Q: What does r²SCAN+rVV10 shifted to the HSE06 gap give for SrLaAgS3 (Pnma)?
A: The refractive index n along [100] at λ = 589 nm is 2.55, the refractive index along the b axis at 589 nm is 2.59 and the c-axis refractive index at 589 nm is 2.54.

Task: estimate the r²SCAN+rVV10 shifted to the HSE06 gap result for TlPb2NpCl8 (Pmmm).
Answer: refractive index n along [100] at λ = 589 nm 2.02, refractive index along the b axis at 589 nm 2.05 and c-axis refractive index at 589 nm 2.02

Task: estimate the r²SCAN+U+rVV10 shifted to the HSE06 gap result for KCoI3 (P6_3/mmc).
Answer: index of refraction at 589 nm for light polarized perpendicular to the c-axis 2.13 and c-axis refractive index at 589 nm 2.15

Task: estimate the r²SCAN shifted to the HSE06 gap result for RbKCeF6 (P-31c).
Answer: index of refraction at 589 nm for light polarized perpendicular to the c-axis 1.45 and c-axis refractive index at 589 nm 1.41

Q: What does r²SCAN+rVV10 shifted to the HSE06 gap give for Cs2LiNp2S6 (C2/m)?
A: The refractive index along the b axis at 589 nm is 2.16, the c-axis refractive index at 589 nm is 2.34 and the RI (589 nm, ⊥ bc plane) is 2.55.

Task: estimate the r²SCAN shifted to the HSE06 gap + spin-orbit coupling result for SrIrIO6 (P312).
Answer: index of refraction at 589 nm for light polarized perpendicular to the c-axis 3.31 and c-axis refractive index at 589 nm 1.99

Q: What does r²SCAN+rVV10 shifted to the HSE06 gap give for C12H12N2O8S (P-1)?
A: The RI at 589 nm (42° from the c axis) is 1.56, the index of refraction at 38° to the a-axis for a wavelength of 589 nm is 1.79 and the refractive index for 589 nm light polarised at an angle of 38° to the b-axis is 1.87.

Task: estimate the r²SCAN+rVV10 shifted to the HSE06 gap result for CuH3IO6·H2O (P212121).
Answer: refractive index n along [100] at λ = 589 nm 1.80, refractive index along the b axis at 589 nm 1.71 and c-axis refractive index at 589 nm 1.85

Task: estimate the r²SCAN shifted to the HSE06 gap result for SrCuInP2 (C2/m).
Answer: RI at 589 nm (26° from the c axis) 3.31, refractive index along the b axis at 589 nm 3.37 and index of refraction at 39° to the a-axis for a wavelength of 589 nm 3.56

Task: estimate the r²SCAN shifted to the HSE06 gap result for Ag2Nb4O7(SeO3)4 (P-1).
Answer: refractive index for 589 nm light polarised at an angle of 33° to the b-axis 2.08, index of refraction at 38° to the a-axis for a wavelength of 589 nm 2.13 and RI at 589 nm (30° from the c axis) 2.15

Task: estimate the r²SCAN+U shifted to the HSE06 gap result for CoMnAlO4 (P4_122).
Answer: index of refraction at 589 nm for light polarized perpendicular to the c-axis 2.25 and c-axis refractive index at 589 nm 1.98

Q: What does r²SCAN+rVV10 shifted to the HSE06 gap give for BaAgNbSe4 (P21/m)?
A: The RI at 589 nm (34° from the c axis) is 3.05, the refractive index along the b axis at 589 nm is 3.11 and the index of refraction at 49° to the a-axis for a wavelength of 589 nm is 3.37.

Q: What does r²SCAN+rVV10 shifted to the HSE06 gap give for CsHI (Immm)?
A: The refractive index n along [100] at λ = 589 nm is 1.69, the refractive index along the b axis at 589 nm is 1.71 and the c-axis refractive index at 589 nm is 1.68.

Task: estimate the r²SCAN shifted to the HSE06 gap result for Nb2O5 (P2_12_12_1).
Answer: refractive index n along [100] at λ = 589 nm 2.20, refractive index along the b axis at 589 nm 2.12 and c-axis refractive index at 589 nm 2.18
As measured, Nb2O5 (B, C2/c) has a refractive index of 2.64 (at 632.8 nm).

Q: What does r²SCAN shifted to the HSE06 gap give for La2CuTiSe5 (Cmc2_1)?
A: The refractive index n along [100] at λ = 589 nm is 3.60, the refractive index along the b axis at 589 nm is 3.60 and the c-axis refractive index at 589 nm is 3.54.

Task: estimate the r²SCAN shifted to the HSE06 gap + spin-orbit coupling result for CdTe (R-3m).
Answer: index of refraction at 589 nm for light polarized perpendicular to the c-axis 3.15 and c-axis refractive index at 589 nm 2.91
In the lab, CdTe (F-43m) shows a refractive index of 2.6 (at 10000 nm) and a refractive index of 2.74 (single crystal, average index).

Q: What does r²SCAN+rVV10 shifted to the HSE06 gap give for Tl2LaHoS4 (P2/m)?
A: The refractive index along the b axis at 589 nm is 2.73, the refractive index n along [100] at λ = 589 nm is 2.74 and the n(589 nm, E ⊥ ab) is 2.80.

Q: What does r²SCAN shifted to the HSE06 gap give for Na2Zn(PO4)(OH) (P2_1/c)?
A: The RI at 589 nm (27° from the c axis) is 1.56, the index of refraction at 12° to the a-axis for a wavelength of 589 nm is 1.57 and the refractive index along the b axis at 589 nm is 1.58.

Q: What does r²SCAN+U shifted to the HSE06 gap give for SrCoP2O7 (P2_1/c)?
A: The refractive index n for 589 nm light polarised almost normal to the a–b plane is 1.66, the refractive index along the b axis at 589 nm is 1.66 and the index of refraction at 3° to the a-axis for a wavelength of 589 nm is 1.67.

Q: What does r²SCAN+rVV10 shifted to the HSE06 gap give for C2H6OS (P2_1/c)?
A: The RI at 589 nm (19° from the c axis) is 1.58, the refractive index along the b axis at 589 nm is 1.65 and the index of refraction at 14° to the a-axis for a wavelength of 589 nm is 1.69.

Q: What does r²SCAN shifted to the HSE06 gap give for Ag3PO4 (R3c)?
A: The index of refraction at 589 nm for light polarized perpendicular to the c-axis is 2.04 and the c-axis refractive index at 589 nm is 2.05.
Experiment gives Ag3PO4 (P-43n) a refractive index of 1.975 (powder, at 589 nm, grain immersion in index oils). Experiment gives Ag3PO4 (cubic, H2_1 type) a refractive index of 1.975 (at 589 nm).

Q: What does r²SCAN shifted to the HSE06 gap give for Cu2Se (P4_32_12)?
A: The index of refraction at 589 nm for light polarized perpendicular to the c-axis is 4.38 and the c-axis refractive index at 589 nm is 4.43.

Task: estimate the r²SCAN shifted to the HSE06 gap + spin-orbit coupling result for Bi7Ta3O18 (P1).
Answer: RI at 589 nm (19° from the c axis) 2.44, refractive index for 589 nm light polarised at an angle of 8° to the b-axis 2.49 and index of refraction at 23° to the a-axis for a wavelength of 589 nm 2.51

Q: What does r²SCAN+rVV10 shifted to the HSE06 gap give for TlMnScSe3 (Cmcm)?
A: The refractive index n along [100] at λ = 589 nm is 3.24, the refractive index along the b axis at 589 nm is 3.08 and the c-axis refractive index at 589 nm is 3.35.

Task: estimate the r²SCAN shifted to the HSE06 gap result for K4Er3ScO8 (R-3m).
Answer: index of refraction at 589 nm for light polarized perpendicular to the c-axis 1.86 and c-axis refractive index at 589 nm 1.79

Task: estimate the r²SCAN+U shifted to the HSE06 gap result for Mn2ThO6 (C2/m).
Answer: RI at 589 nm (15° from the c axis) 2.44, index of refraction at 44° to the a-axis for a wavelength of 589 nm 2.49 and refractive index along the b axis at 589 nm 3.25

Q: What does r²SCAN+rVV10 shifted to the HSE06 gap give for C14H13N3O2S (P-1)?
A: The index of refraction at 19° to the a-axis for a wavelength of 589 nm is 1.60, the RI at 589 nm (48° from the c axis) is 2.03 and the refractive index for 589 nm light polarised at an angle of 34° to the b-axis is 2.26.

Task: estimate the r²SCAN shifted to the HSE06 gap result for Sr2Zn3O5 (Immm).
Answer: refractive index n along [100] at λ = 589 nm 2.00, refractive index along the b axis at 589 nm 2.06 and c-axis refractive index at 589 nm 2.09

Task: estimate the r²SCAN+rVV10 shifted to the HSE06 gap result for SrYAuTe2Se (Cmcm).
Answer: refractive index n along [100] at λ = 589 nm 3.58, refractive index along the b axis at 589 nm 3.52 and c-axis refractive index at 589 nm 3.33

Q: What does r²SCAN+rVV10 shifted to the HSE06 gap give for C18H24MgN2O10 (P-1)?
A: The RI at 589 nm (50° from the c axis) is 1.48, the refractive index for 589 nm light polarised at an angle of 41° to the b-axis is 1.82 and the index of refraction at 38° to the a-axis for a wavelength of 589 nm is 1.91.

Q: What does r²SCAN shifted to the HSE06 gap give for CuSn(PO4)2 (P2_1/m)?
A: The index of refraction at 26° to the a-axis for a wavelength of 589 nm is 1.66, the refractive index for 589 nm light polarised at an angle of 24° to the b-axis is 1.72 and the RI at 589 nm (37° from the c axis) is 1.73.

Q: What does r²SCAN+rVV10 shifted to the HSE06 gap give for Ag2ScGaSe4 (I-4)?
A: The index of refraction at 589 nm for light polarized perpendicular to the c-axis is 2.83 and the c-axis refractive index at 589 nm is 2.85.